DFT results

hexagonal CsSmO₂ (space group P6₃/mmc, no. 194); r2SCAN meta-GGA; highest phonon frequency ω_max: 482 1/cm; frequency of the highest longitudinal optical (LO) mode at the Γ point: 462 1/cm; first moment of the normalized phonon density of states: 216 1/cm; Debye temperature Θ_D based on the mean phonon frequency ⟨ω⟩: 414 K; width of the largest phonon bandgap: 14 1/cm; zero-point vibrational energy: 40.1 meV/atom
α-MnMoO₄; r²SCAN+U and HSE06; ε(0): 8.5; vs experiment: static permittivity 9.32 (polycrystal, 97% dense, microwave dielectric measurement)